Calculated properties

Cmcm VB(010) on F-43m InSb(100) | r2SCAN+rVV10 with HSE06 band edges (remark: this method failed a lab check: a barrier's change between two metals on one substrate) | electron barrier: -0.35 eV | hole barrier: 0.44 eV
demicheleite-(Br) (bismuth thiobromide) | PBEsol | formation energy: -0.56 eV per atom; vs measured: formation enthalpy -168 kJ/mol (at 298 K, from decomposition pressures)